Formula; Symmetry; Case; measured; Functional; Remark; Result
BaSn7P10; P1; -; -; PET-MAD-S 1.6+D3(BJ) (machine-learned potential); -; V/N 26 Å³/atom
Fr2AsOCl5; I4mm; -; -; r2SCAN+D3(BJ); -; "⟨ε_∞⟩ 2.883; mean long-wavelength refractive index 1.698"
CrY3S6; Pnnm; at T = 300 K; -; r2SCAN; -; "median velocity of phonons carrying heat along the best-conducting direction 2.2 km/s; median lifetime of phonons carrying heat along the best-conducting direction 5.1 ps"
NaAlAsO4F; C2/c; -; -; r2SCAN; -; "rms vibrational amplitude of sodium along a single axis at T = 298 K 0.116 Å; rms vibrational amplitude of aluminum along a single axis at T = 298 K 0.065 Å; rms vibrational amplitude of arsenic along a single axis at T = 298 K 0.059 Å; rms vibrational amplitude of oxygen along a single axis at T = 298 K 0.083 Å; rms vibrational amplitude of fluorine along a single axis at T = 298 K 0.081 Å"
KTl3Co2Cl8; P-3m1; -; -; HSE06; -; "calculated minimum direct band gap 4.55 eV; calculated band-gap energy (incl. SOC) 4.38 eV"
TlSr2YBr8; P2/m; -; -; r2SCAN+rVV10 shifted to the HSE06 gap; -; "direct absorption edge (α = 1 μm⁻¹) 4.47 eV; calculated excess of the optical onset over the energy gap 0.13 eV; direct absorption edge (α = 10 μm⁻¹) 5.46 eV; absorption coefficient at 589 nm from direct transitions 0.00 per μm; ideal solar conversion efficiency of a 0.5 micron thick PV cell without phonon-assisted absorption 0.0 %"
Y2HoSmN4; P2/m; -; -; HSE06; 4f levels left out; calculated minimum direct band gap 0.91 eV
Hf2Lu2O7 pyrochlore; -; -; -; PBEsol; -; "Voigt–Reuss–Hill shear modulus 97.69 GPa; E_Hill 248.7 GPa; C11 331.5 GPa; C12 107.7 GPa; C44 89.22 GPa"
GaInCu2Te2Se2 (20-1) surface; C2; terminated by CuInSe2 over Te, from the bulk band edges; -; r2SCAN+rVV10; -; surface electron affinity 4.5 eV
VO; Pmmn; start: r²SCAN; -; DFT (r2SCAN); -; band gap of the r2SCAN starting point for G0W0 1.55 eV
K3Ir2O6; R-3; 193Ir Mössbauer spectrum; -; r2SCAN; -; ⟨δ⟩ relative to Ir metal -0.39 mm/s
ordered PbSe0.5Te0.5; Imma; -; PbSe0.5Te0.5 (alloy, Fm-3m): band gap 0.3 eV (300 K, optical gap); SCAN0; -; "calculated maximum gap around the Fermi energy 1.299 eV; calculated gap between the highest occupied and lowest unoccupied levels 1.299 eV"
Ca2AlOsO6; P21/c; -; -; HSE06; -; calculated E_g 2.1 eV
Ba2CaAlGe2; Ibam; -; -; r2SCAN; -; "average partial charge on barium by Bader partitioning 1.02 e; average partial charge on calcium by Bader partitioning 1.26 e; average partial charge on aluminum by Bader partitioning 1.18 e; average partial charge on germanium by Bader partitioning -2.24 e"
SnMnSb; Fmmm; -; -; HSE06; -; calculated E_g 0.0 eV
TiSi/Si(111) interface, with segregated B; -; -; -; r2SCAN; -; interface energy E_int 1.31 J/m2
AlGa2InO6; P-1; -; -; r2SCAN+rVV10; -; "ρ 5.74 g cm⁻³; formation energy ΔE_cp relative to the most competing phases 28 meV/atom; cohesive energy 5.32 eV atom⁻¹"
Ta2MnS5; Cmcm; -; -; r2SCAN+rVV10; -; maximum sphere-projected spin moment 2.95 μ_B
NbTe3O9; Cc; -; -; r2SCAN; -; energy separation to the next valence band of the same spin 0.88 eV
GaSc2Sb; Cmcm; Sb-121 Moessbauer spectrometry; -; r2SCAN; -; "Sb Mössbauer isomer shift with respect to InSb 1.23 mm/s; quadrupolar coupling constant at the Sb nucleus 0.92 mm/s; EFG V_zz (Sb) -2.10 ×10²¹ V/m²; EFG asymmetry parameter η at the Sb site 0.50"
In5CuS8; C2; at T = 600 K; -; r2SCAN; -; "lattice thermal conductivity (k_L) 2.1 W m⁻¹ K⁻¹; isotopically pure lattice thermal conductivity 2.2 W m⁻¹ K⁻¹; lattice thermal conductivity at a grain size of 100 nm 1.4 W m⁻¹ K⁻¹; lattice contribution to the thermal diffusivity 1.3 mm²/s; volumetric heat capacity at constant volume 1.63 MJ/(m³ K); anharmonic phonon linewidth as a percentage of phonon frequency (weighted by heat capacity) 4.0"
L12 FeNi3; Pm-3m; -; C11 246 GPa (298 K), C12 153.8 GPa (rectangular parallelepiped resonance); LDA; -; "shear modulus (isotropic average) 117 GPa; aggregate Young's modulus 303 GPa; Poisson's ratio of a randomly oriented polycrystal 0.298; C11 349 GPa; C12 202 GPa; C13 202 GPa"
YbCuW2O8; P2/c; at 300 K; -; r2SCAN; -; "frequency at 50% cumulative lattice thermal conductivity 50 cm^-1; frequency at 90% cumulative lattice thermal conductivity 263 cm^-1"
SnScCuSe2S; Cmcm; -; -; r2SCAN; -; "absolute value of the nuclear quadrupole coupling constant of scandium 5.26 MHz; highest Sc NQR frequency 1.10 MHz; EFG V_zz (Sn) -2.98 ×10²¹ V/m²; EFG asymmetry parameter η at the Sn site 0.52; EFG V_zz (Se) 5.00 ×10²¹ V/m²; EFG asymmetry parameter η at the Se site 0.90"
OsRuFe2P4; Pm; -; -; HSE06; -; "density of states within about 0.2 eV of the Fermi energy 0.131 states/eV per atom; near-E_F spin polarization -29.88 %; largest on-site spin moment 1.167 μ_B"
Mo6LaS8; R-3; -; -; r2SCAN; -; "vibrational Helmholtz energy A_vib at 50 K 44 meV/atom; vibrational Helmholtz energy A_vib at 100 K 42 meV/atom; vibrational Helmholtz energy A_vib at 200 K 29 meV/atom; vibrational Helmholtz energy A_vib at 298 K 7 meV/atom; vibrational Helmholtz energy A_vib at 600 K -101 meV/atom; vibrational Helmholtz energy A_vib at 1000 K -304 meV/atom"
Ba2BiSbS5; Cmc21; holes; -; HSE06 + spin-orbit coupling; -; "S at carrier concentration 1e+18 cm⁻³ and T = 900 K 36 μV/K; S at carrier concentration 1e+19 cm⁻³ and T = 900 K 75 μV/K; S at carrier concentration 1e+20 cm⁻³ and T = 900 K 188 μV/K; S at carrier concentration 1e+21 cm⁻³ and T = 900 K 33 μV/K"
Hf2Ni on diamond(001); -; -; -; r2SCAN; -; interface energy E_int 2.67 J/m2
Bi3SnAu3; R-3; -; -; r2SCAN; -; enthalpy of formation 0.1 eV atom⁻¹
orthorhombic BaF2; Pnma; -; -; r2SCAN; -; "root-mean-square displacement of barium atoms along a at 298 K 0.098 Å; u_rms(Ba) along b at 298 K 0.101 Å; u_rms,∥c(Ba, 298 K) 0.096 Å; root-mean-square displacement of fluorine atoms along a at 298 K 0.126 Å; u_rms(F) along b at 298 K 0.129 Å; u_rms,∥c(F, 298 K) 0.123 Å"
SnZn2Ir4Ti; P4/mmm; -; -; r2SCAN; -; "average partial charge on titanium by Bader partitioning 1.64 e; average partial charge on iridium by Bader partitioning -0.96 e; average partial charge on zinc by Bader partitioning 0.59 e; average partial charge on tin by Bader partitioning 1.01 e"
CuCaO2; Cmmm; uniaxially strained by +1.5% along [001]; -; PBEsol; -; "density of states within about 0.2 eV of the Fermi energy 0.269 states/eV per atom; strain energy 1.462 meV/atom; uniaxial stress σ (positive in tension) 2.707 GPa"